What is the electron affinity of rhenium? It is 0.060 eV.

The element osmium has an electron affinity of 1.08 eV.

The element iridium has an electron affinity of 1.56 eV.

For platinum, the electron affinity is 2.13 eV.

Gold has an electron affinity of 2.31 eV.

Mercury has no positive electron affinity: its atomic anion is unbound.

The electron affinity of thallium is 0.32 eV.

The electron affinity of the lead atom is 0.36 eV.

For bismuth, the electron affinity is 0.94 eV.

The electron affinity of astatine is 2.42 eV.